First-principles data

* GaTe5Y6 (C2/m, No. 12): r²SCAN+rVV10 nearest-neighbour bond length d(Y–Ga) 2.84 Å, nearest-neighbour bond length d(Y–Te) 3.07 Å
* CaF4V (I4_1md, No. 109), at 300 K: r²SCAN+U median mean free path (MFP) of heat-conducting phonons 12 nm, κ-weighted median phonon speed 2.9 km/s, median phonon scattering time for heat-carrying modes 3.6 ps
* MgO5Zn4 (P3m1, No. 156): r²SCAN compression modulus 145 GPa
* InS2SbSe (P2_1/m, No. 11): r²SCAN+rVV10 elastic stiffness constant C46 -5.7 GPa
* AlNbNi2 (P6_3/mmc, No. 194): r²SCAN volume dependence of the magnetic moment, ∂ln m/∂ln V 0.94, bulk modulus (K) 195 GPa
* IrLa6Rh2Te3 (C2/m, No. 12): r²SCAN+rVV10 wavelength of the dip in reflectivity 690 nm, minimum reflectance of the dip 31 %
* In2Pd6Sr3 (Im-3m, No. 229): r²SCAN calculated band gap 0.00 eV
* C3H20N4O10 (Fmm2, No. 42): r²SCAN+D3(BJ)-ATM cell volume per atom 7.8 A^3/atom [measured: volume 8.10 Å³/atom (diffraction)]
* EuPb4Pd2Yb (Amm2, No. 38), 151Eu Mössbauer spectrum: r²SCAN δIS (Eu, rel. to EuF3) -10.5 mm/s, nuclear quadrupole coupling constant of europium -7.76 mm/s, principal component of the electric field gradient at the europium site -6.18 ×10²¹ V/m², (Vxx − Vyy)/Vzz at the Eu site 0.49
* Cu2Sc7Te2 (Imm2, No. 44): r²SCAN product of resistivity and electron mean free path along the least favourable axis 77.6 ×10⁻¹⁶ Ω m², current spin polarization 16 %
* Cl6IrNi (P-31c, No. 163): HSE06 calculated Eg (direct) 0.69 eV
* Au2C3V4 (P-3m1, No. 164): r²SCAN cell volume per atom 11.4 A^3/atom
* O4PdS (P4_2/m, No. 84): r²SCAN calculated Eg (direct) 2.09 eV
* OPb (Cmce, No. 64): r²SCAN+rVV10 nearest-neighbour bond length d(Pb–O) 2.22 Å
* non-crystalline In20.2Sn9.1W5.6O65.2: r²SCAN+rVV10 (remark: a learned potential made the glass; this method failed its lab check; its conductivities tend to be low) vibrational thermal conductivity at 100 K in the Allen–Feldman model 0.398 W m-1 K-1, vibrational thermal conductivity at 150 K in the Allen–Feldman model 0.520 W m-1 K-1, vibrational thermal conductivity at 200 K in the Allen–Feldman model 0.605 W m-1 K-1, vibrational thermal conductivity at 250 K in the Allen–Feldman model 0.664 W m-1 K-1, vibrational thermal conductivity at 400 K in the Allen–Feldman model 0.757 W m-1 K-1, vibrational thermal conductivity at 500 K in the Allen–Feldman model 0.785 W m-1 K-1
* Pb2BiFeO6 (C2/m): r²SCAN+U electron DOS effective mass 0.68 m_e, effective DOS Nc (T = 300 K) 1.4e+19 per cm³, energy separation to the next conduction band of the same spin 1.27 eV, valence-band hole effective mass 2.1 m_e, effective hole mass for density of states calculations 3.7 m_e, NV (300 K) 1.8e+20 per cm³
* O4RuSb (I4_1md, No. 109): r²SCAN and HSE06 highest LO frequency of the IR-active modes 741 cm^-1
* S5Se5Sn4Ta (Cm, No. 8), 2D sheet, 1 layer: rVV10 cleavage energy 0.35 J/m^2
* 2H-AgNiO2 (P6_3/mmc, No. 194): r²SCAN+U number of 4d electrons per silver atom in filled states 9.6, centre of gravity of the occupied Ag 4d states with respect to the Fermi energy -3.98 eV, number of 3d electrons per nickel atom in filled states 8.1, centre of gravity of the occupied Ni 3d states with respect to the Fermi energy -3.51 eV, number of 2p electrons per oxygen atom in filled states 5.0, centre of gravity of the occupied O 2p states with respect to the Fermi energy -4.01 eV
* Cu3Se3Zr (R-3, No. 148): r²SCAN+rVV10 (remark: the magnetic order is undecided) largest atom-resolved magnetic moment 0.54 μ_B, volume magnetization μ0M 0.09 T, lowest energy among non-FM spin configurations, referenced to FM 1 meV per magnetic atom
* Ca3GePt3 (C2/m, No. 12): r²SCAN elastic stiffness constant C44 29.6 GPa, elastic stiffness constant C55 31.9 GPa, elastic stiffness constant C66 32.4 GPa, elastic stiffness constant C15 1.2 GPa, elastic stiffness constant C25 6.3 GPa, elastic stiffness constant C35 -5.0 GPa
* AcI4Li (C2/m, No. 12): r²SCAN+rVV10 shifted to the HSE06 gap E_onset (direct absorption, α = 1/μm) 4.30 eV, calculated blueshift of the absorption onset from the bandgap 0.99 eV, E_onset (direct absorption, α = 10/μm) 4.62 eV, direct absorption coefficient at 589 nm 0.00 per μm, ideal PCE at 0.5 μm absorber thickness (direct transitions only) 0.1 %
* Ga4MgSr2Zn3 (P-4m2, No. 115): r²SCAN Sr 4d partial density of states at the Fermi level per eV per Sr atom 0.46, Zn 3d partial density of states at the Fermi level per eV per Zn atom 0.015, Ga 4s partial density of states at the Fermi level per eV per Ga atom 0.049, Ga 4p partial density of states at the Fermi level per eV per Ga atom 0.60
* Ba5Ga5In (P-6m2, No. 187): r²SCAN calculated band gap 0.00 eV